When dilute silicon-site boron in Sc₂Ru₅GaSi₂ (space group P4/mbm) is calculated with DFT (r2SCAN), the heat of solution at saturation is 0.20 eV and the change of volume is -8.0 Å³ per solute atom. When RbPb2Br5 (I4/mcm) is measured, the optical gap is 3.36 eV (tetragonal (NH4)Pb2Br5 type, powder, 300 K, diffuse reflectance UV-Vis). When RbPb₂Br₅ (space group I4/mcm) (cell and ions relaxed in r2SCAN+rVV10) is calculated with r²SCANh, the calculated band gap is 3.93 eV.